DFT results

r2SCAN+rVV10 predicts that (NH4)2CdNi(SCN)6 (P21/c) has a distance to the convex hull of 181 meV per atom, a cohesive energy of 4.34 eV atom⁻¹ and a ρ of 2.10 g/cm3.
r2SCAN with HSE06 band edges gives an Al_Mg center in tetragonal Sr2MgMoO6 (I4/m) (in the growth that favours it most) (remark: further charges may be stable) a formation energy (E_F = E_g/2) of -1.41 eV.
r2SCAN+rVV10 predicts that triclinic C14H11NO3S (P-1) has a theoretical direct band gap of 2.65 eV.
DFT (r2SCAN) gives ScHfN2 (P63/mmc) a magnitude of e²qQ/h at the Hf site of 138 MHz, a highest-frequency Hf NQR line of 29.6 MHz, a nitrogen electric field gradient (V_zz) of -0.42 ×10²¹ V/m², an EFG asymmetry parameter η at the N site of 0.00, a magnitude of e²qQ/h at the N site of 0.210 MHz and a highest-frequency N NQR line of 0.157 MHz.
r2SCAN with spin–orbit coupling gives holes in Sn3(PO4)F3 (R3) a Seebeck coefficient (1e+18 cm⁻³ doping, 900 K) of 839 uV/K, a Seebeck coefficient (1e+19 cm⁻³ doping, 900 K) of 640 uV/K, a Seebeck coefficient (1e+20 cm⁻³ doping, 900 K) of 442 uV/K and a Seebeck coefficient (1e+21 cm⁻³ doping, 900 K) of 242 uV/K.
HSE03 gives B2 FeSi (at 9 GPa) a theoretical E_gap of 0.0 eV. In the lab, FeSi (B20 cubic chiral, P213) at ambient pressure shows a band gap of 0.06 eV (single crystal, electrical resistivity).
DFT (r2SCAN) gives orthorhombic ordered Zr0.5Ti0.5 (Amm2) an absorption cross section per particle volume (C_abs/V) for a small sphere immersed in water, 400 to 700 nm of 13 μm²/μm³ and an absorption cross section per particle volume (C_abs/V) for a small sphere immersed in water, 700 to 1350 nm of 3.7 μm²/μm³.
DFT (r2SCAN) predicts that a (10-1)-oriented surface of monoclinic Bi2Pd(SeO3)4 (P21/c) (half a plane of Se2O4 termination above O, Bi, O, SeO, PdO2, SeO, O, Bi, O, Se2O4 and O, from the bulk band edges) has an E_vac − E_VBM of 6.1 eV.